tetragonal ordered AlAs$_{0.5}$P$_{0.5}$ [No. 115], point defect $\mathrm{O_{As}}$, in the growth that favours it most
functional: r2SCAN with HSE06 band edges
ΔE$_{f}$(q = +1) with the Fermi energy at the VBM: 1.29 eV
ΔE$_{f}$(q = -1) with the Fermi energy at the VBM: 4.42 eV

MgZr2In3 [Cmmm]
functional: DFT-r2SCAN
modulus of elasticity in shear: 53.5 GPa
elastic modulus (E): 133 GPa
Poisson ratio: 0.24
theoretical density: 7.01 g/cm3
bulk modulus: 86.3 GPa
A$_{U}$: 0.42

orthorhombic Ca$_{5}$Mg$_{2}$Ni$_{2}$ [No. 64]
functional: DFT-r2SCAN
interband ε$_{2}$ at 0.5 eV: 100
interband ε$_{2}$ at 0.75 eV: 55
interband ε$_{2}$ at 1 eV: 28
interband ε$_{2}$ at 1.25 eV: 19
interband ε$_{2}$ at 1.5 eV: 14
interband ε$_{2}$ at 2 eV: 9.7

monoclinic SrV$_{2}$TeO$_{8}$ [No. 12]
functional: DFT-r2SCAN
m$_{e}$* along b: 0.71 m_0
electron effective mass m$_{e}$* at 2° from a: 1.2 m_0
effective electron mass at 2° to the ab-plane normal: 5.3 m_0

tetragonal Fr$_{2}$SeBr$_{4}$Cl$_{2}$ [No. 139]
functional: r2SCAN+rVV10
mean net atomic charge of Fr from Bader analysis: 0.87 e
mean net atomic charge of Se from Bader analysis: 1.01 e
mean net atomic charge of Br from Bader analysis: -0.42 e
mean net atomic charge of Cl from Bader analysis: -0.52 e

rhombohedral ZnMn$_{3}$Fe$_{8}$O$_{16}$ [No. 160]
functional: r2SCAN+U
distance to the convex hull: 0.0 meV/atom
theoretical density: 5.02 g/cm3

HfGeO4 [Pmmn]
functional: PET-OMat-S (machine-learned potential)
lowest optical-branch frequency at the BZ center (negative for an imaginary mode): -98.62 cm⁻¹

orthorhombic RbK₂AgF₄ [Cmcm]
functional: DFT-r2SCAN
m$_{h}$* along a: 1.8 m_0

tetragonal LiCu$_{2}$AsS$_{4}$ [No. 121]
functional: DFT-r2SCAN
m$_{h}$ (∥ ab): 0.86 m_0
m$_{h}$* along c: 0.95 m_0

CoPtF6 [R-3], +0.8% biaxial strain in the (10-10) plane
functional: DFT-r2SCAN
average volume per atom: 12.4 A^3/atom
observed: unstrained CoPtF6 (R-3): volume = 12.46 Å³/atom (diffraction)

CuMoO3F2 [P21/m]
functional: DFT-r2SCAN
Cu-projected mean phonon frequency: 206 cm⁻¹
Mo-projected mean phonon frequency: 294 cm⁻¹
O-projected mean phonon frequency: 458 cm⁻¹
F-projected mean phonon frequency: 297 cm⁻¹

monoclinic Sr$_{2}$Si$_{2}$Se$_{5}$ [No. 14], self-trapped hole (STH)
functional: r2SCAN+rVV10
energy gain upon self-trapping: 0.20 eV
height of the level above the top of the valence band: 0.86 eV
lattice deformation energy: 0.66 eV